* Zr₂Ru₂SbTe [P4̄m2]: DFT (r2SCAN) mean atomic volume 20.9 Å³ per atom
* AgPbSeBr [P3m1]: DFT (r2SCAN) mean atomic volume 30.1 Å³ per atom
* lead telluride [P6̄m2]: DFT-PBE mean atomic volume 35.8 Å³ per atom [lab value: PbTe (Fm-3m): volume 33.60 Å³/atom (diffraction)]
* RbNb₃O₂N₄ [P1̄]: r2SCAN+rVV10 mean atomic volume 15.2 Å³ per atom
* Bi₅SbSeTe₈ [Cm]: PBE+D3(BJ) mean atomic volume 32.5 Å³ per atom
* LiIn₂SbO₆ [Pmn2₁]: r2SCAN+rVV10 mean atomic volume 12.1 Å³ per atom
* HfF₂ [I4/mmm]: DFT-PBEsol mean atomic volume 12.2 Å³ per atom
* Pb2SeS [P4/mmm]: DFT (LDA) mean atomic volume 26.2 Å³ per atom